Calculated properties

In the lab, RbGa7 (R-3m) shows a volume of 22.46 Å³/atom (diffraction). We ran DFT-r2SCAN on RbGa7 (space group R-3m) and found that its V/N is 22.5 Å3/atom.
When Cu3Ge15O26 (space group Pm) is calculated with DFT-r2SCAN, the V/N is 10.2 Å3/atom.
We ran DFT-r2SCAN on lutetium oxysulphide (space group P-3m1, #164) and found that its V/N is 15.5 Å3/atom.
Measurements on AlPO4 (C2) find a volume of 15.72 Å³/atom (diffraction). When AlPO4 (space group C2) is calculated with DFT-r2SCAN, the V/N is 16.1 Å3/atom.
We ran r²SCAN+D3(BJ) on RbNa2H3 (space group Immm) and found that its V/N is 17.8 Å3/atom.
When TaPd5Cu2 (space group I4/mmm) is calculated with DFT-r2SCAN, the V/N is 14.2 Å3/atom.
We ran DFT (LDA) on Ti2CuGe (space group P4/mmm) and found that its V/N is 13.9 Å3/atom.
When Cs2K2Mg4SbAs3 (space group I4mm, #107) (under biaxial strain of -0.75% in the (001) plane) is calculated with DFT-HSE06, the V/N is 30.9 Å3/atom.
We ran DFT-PBEsol on Ta2PtPd4 (space group C2/m) and found that its V/N is 15.2 Å3/atom.
When GeH8 (space group I-4m2, #119) (P = 1 GPa) is calculated with HSE06+D3 (remark: doubtful: two programs disagree under rev-vdW-DF2), the V/N is 10.3 Å3/atom.
In experiments on CuGaSe2 (I-42d), the volume is 21.76 Å³/atom (293 K, diffraction). When chalcopyrite CGSe is calculated with r²SCAN+D4, the V/N is 21.5 Å3/atom.
We ran DFT-r2SCAN on the lithium tantalum iridium antimonide LiTa3Ir4Sb4 (space group I-42m, #121) and found that its V/N is 19.8 Å3/atom.
When K3RhClF5 (space group Cm, #8) is calculated with DFT-r2SCAN, the V/N is 21.1 Å3/atom.
When the Ta-Cr-Os compound Ta4Cr3Os (space group Pmmm, #47) (spin polarization neglected) is calculated with DFT-r2SCAN, the V/N is 15.0 Å3/atom.
We ran DFT-r2SCAN on the sodium indium fluoride Na6InF12 (space group R-3, #148) and found that its V/N is 13.9 Å3/atom.
When a random alloy of Ba0.969Ru0.031O (space group Fm-3m) is calculated with DFT-r2SCAN, the V/N is 21.0 Å3/atom.